Simulation summary

QSGW predicts that orthorhombic Li2PbGeSe2S2 [Fmm2] has a calculated smallest direct gap of 3.335 eV.
HSE06 predicts that orthorhombic ordered Mg0.75Zn0.25O [Cmmm] (-2% (001) biaxial strain) has a calculated smallest direct gap of 5.556 eV.
HSE06 gives Cu2In5GaP4S4 [I-42m] a calculated smallest direct gap of 1.253 eV.
DSH predicts that NaYS2 [I41/amd] has a calculated smallest direct gap of 3.726 eV.
PBE0 gives rhombohedral InTe [R-3m] (-0.8% (0001) biaxial strain) a calculated smallest direct gap of 1.621 eV. Experimentally, unstrained InTe (I4/mcm) has a band gap of 0.22 eV (polycrystal, optical absorption).
HSE06 gives monoclinic ScAg3As2O8 [C2/m] (+1.6% (100) biaxial strain) a calculated smallest direct gap of 2.893 eV, an energy relative to the unstrained cell of 2.268 meV/atom and a mean in-plane stress, positive in tension of 1.858 GPa.
r2SCAN+D4 predicts that C24H20O4 [P21/c] has a calculated smallest direct gap of 0.498 eV.
r2SCAN+rVV10 gives tetragonal NaAlGeO4 [I-4] (lattice parameters set to NaGaGeO4 values) a calculated smallest direct gap of 4.934 eV.
LC-ωPBE predicts that K2LiAg3V2O8 [P-4] has a calculated smallest direct gap of 8.528 eV.
HSE06 predicts that hexagonal Mg3N2 [P63/mmc] has a calculated smallest direct gap of 2.534 eV. Experiment gives Mg3N2 (Ia-3) a band gap of 2.8 eV.
B1WC gives SiGe2 [C2221] a calculated smallest direct gap of 1.422 eV.
r2SCAN gives tetragonal Ba3Lu2Se6 [I4/mmm] a calculated smallest direct gap of 1.548 eV.
r2SCAN+D3(BJ) predicts that orthorhombic Ga3Al2P3Sb2 [Imm2] has a calculated smallest direct gap of 0.634 eV.
LDA predicts that monoclinic ScVO4 [P2/c] (at 6 GPa) has a calculated smallest direct gap of 2.033 eV. As measured, ScVO4 (I41/amd) at ambient pressure has an optical gap of 3.49 eV (77 K, lowest band of the luminescence excitation spectrum).
GAM gives La2Zn2PSbO2 [P4mm] (+1.5% uniaxial strain along [100]) (remark: doubtful: the gap is so narrow that the bands may be crossed or inverted) a calculated smallest direct gap of 0.136 eV.
sX-LDA gives rock-salt ZnO [Fm-3m] (-0.75% strain applied along the [001] axis) a calculated smallest direct gap of 3.803 eV. In the lab, unstrained ZnO (wurtzite, P63mc) shows a band gap of 3.2 eV.
HISS+SOC gives Mg2VN3 [C2/c] a calculated smallest direct gap of 2.255 eV.
HSE06 gives trigonal ordered AlAs0.25Sb0.75 [P3m1] a calculated smallest direct gap of 0.871 eV.
HSE06 gives monoclinic In2AlGaP3As [Cm] (+0.5% (010) biaxial strain) a calculated smallest direct gap of 1.693 eV.
MGGAC gives GeH3Cl [Cmc21] (at 4 GPa) a calculated smallest direct gap of 5.855 eV.
evGW0@r2SCAN predicts that monoclinic CaZnP [C2/m] (+2% strain applied along the [010] axis) has a calculated smallest direct gap of 1.476 eV.
PBEsol gives trigonal SrNiSeO6 [P312] (at 6 GPa) a calculated smallest direct gap of 1.160 eV.
r2SCAN predicts that monoclinic Sc2HfO5 [C2/c] (lattice parameters set to Lu2HfO5 values) has a calculated smallest direct gap of 4.552 eV.
PBEsol predicts that tetragonal Ba3In2O6 [I4/mmm] (+2% (110) biaxial strain) has a calculated smallest direct gap of 1.341 eV.
rVV10 predicts that Al3InP4S12Se4 [P1] has a calculated smallest direct gap of 2.160 eV.
HSE06+D3(BJ) predicts that TiPt2Se4Te2 [Cm] (on the lattice of ZrPt2Se4Te2) has a calculated smallest direct gap of 0.715 eV.
MGGAC gives monoclinic Ga4B4As6BiSb [Pm] a calculated smallest direct gap of 0.656 eV.
HSE12s predicts that Al4CN2O [I-42m] has a calculated smallest direct gap of 3.667 eV.
HSE06 gives orthorhombic Ag2O3 [Fdd2] (-1% (100) biaxial strain) a calculated smallest direct gap of 2.154 eV, an energy relative to the unstrained cell of 1.463 meV/atom and a mean in-plane stress, positive in tension of -1.853 GPa.
HSE06 gives rhombohedral InGa3P3Sb [R3m] (lattice parameters set to InAl3P3Sb values) a calculated smallest direct gap of 0.321 eV.
HSE06 predicts that trigonal ordered Cd0.5Zn0.5Te [P3m1] (lattice parameters set to MgZnTe2 values) has a calculated smallest direct gap of 1.725 eV.
HSE06 predicts that the (100) surface of SrTiN2 [P4/nmm] (9.6 Å film) has a calculated smallest direct gap of 2.568 eV. In the lab, bulk SrTiN2 (P4/nmm) shows a band gap of 1.63 eV (polycrystal, optical absorption edge).